r2SCAN gives kesterite-type ZnCu₂SiTe₄ (temperature: 300) a lattice thermal conductivity along c at 300 K by the Boltzmann equation in r2SCAN of 7.49 W/(m K).
r2SCAN predicts that wurtzite GaN (P63mc) (temperature: 300) has a lattice thermal conductivity along c at 300 K by the Boltzmann equation in r2SCAN of 231.79 W/(m K). In the lab, it shows a thermal conductivity of 2 W/(cm K) (single crystal, 1e+18 carriers per cm³, along c, 298 K, n-type, laser flash).
r2SCAN predicts that thortveitite-type Y₂Si₂O₇ (temperature: 300) has a lattice thermal conductivity along c at 300 K by the Boltzmann equation in r2SCAN of 8.23 W/(m K). Experiment gives it a thermal conductivity of 5.4 W/(m K) (295 K).
r2SCAN+rVV10 gives rhombohedral SnPbGe₂Te₄ (R3m, no. 160) (temperature: 300) a lattice thermal conductivity along c at 300 K by the Boltzmann equation in r2SCAN of 0.77 W/(m K).
r2SCAN predicts that monoclinic In₄S₃ (C2/m, no. 12) (temperature: 300) has a lattice thermal conductivity along c at 300 K by the Boltzmann equation in r2SCAN of 0.39 W/(m K).
r2SCAN predicts that KLuMg6Se2S6 (R-3m) (temperature: 300) has a lattice thermal conductivity along c at 300 K by the Boltzmann equation in r2SCAN of 2.23 W/(m K).
r2SCAN predicts that La2BiTh2O3NTe (Pm) (temperature: 300) has a lattice thermal conductivity along c at 300 K by the Boltzmann equation in r2SCAN of 1.91 W/(m K).
r2SCAN gives tetragonal Pt₂LaLiO₄ (P4₂/mmc, no. 131) (temperature: 300) a lattice thermal conductivity along c at 300 K by the Boltzmann equation in r2SCAN of 16.01 W/(m K).
r2SCAN+rVV10 predicts that trigonal InGeTe₃ (P3̄1m, no. 162) has a lattice thermal conductivity along c at 300 K by the Boltzmann equation in r2SCAN of 0.76 W/(m K), a free path beyond which half of the heat is carried at 300 K by the Boltzmann equation in r2SCAN of 35.7 nm and a share of the heat-carrying phonons' scattering that is by four-phonon collisions at 300 K by the Boltzmann equation in r2SCAN of 7.0 %. Experiment gives InGeTe3 (R-3) a thermal conductivity of 0.75 W/(m K) (polycrystal, 95% dense, 295 K, laser flash).
r2SCAN predicts that monoclinic AlScO₃ (C2/m, no. 12) (temperature: 300, grain: 20) has a lattice thermal conductivity along c at 300 K by the Boltzmann equation in r2SCAN of 23.92 W/(m K).
r2SCAN predicts that orthorhombic Ta₃O₇F (Cmm2, no. 35) (temperature: 300) has a lattice thermal conductivity along c at 300 K by the Boltzmann equation in r2SCAN of 12.73 W/(m K).
r2SCAN+rVV10 predicts that monoclinic Sn₂BeZnCs₄Te₈ (Cc, no. 9) (temperature: 300) has a lattice thermal conductivity along c at 300 K by the Boltzmann equation in r2SCAN of 0.19 W/(m K).
r2SCAN+rVV10 gives tetragonal BeZnSe₂ (I4̄2d, no. 122) (temperature: 300) a lattice thermal conductivity along c at 300 K by the Boltzmann equation in r2SCAN of 18.22 W/(m K).
r2SCAN predicts that monoclinic GaCdBaF₇ (C2/c, no. 15) (temperature: 300) has a lattice thermal conductivity along c at 300 K by the Boltzmann equation in r2SCAN of 0.89 W/(m K).
r2SCAN gives hexagonal GaLuO₃ (P6₃cm, no. 185) (temperature: 300) a lattice thermal conductivity along c at 300 K by the Boltzmann equation in r2SCAN of 17.21 W/(m K).
r2SCAN predicts that orthorhombic VBaCsO₄ (P2₁2₁2₁, no. 19) (temperature: 300) has a lattice thermal conductivity along c at 300 K by the Boltzmann equation in r2SCAN of 0.81 W/(m K).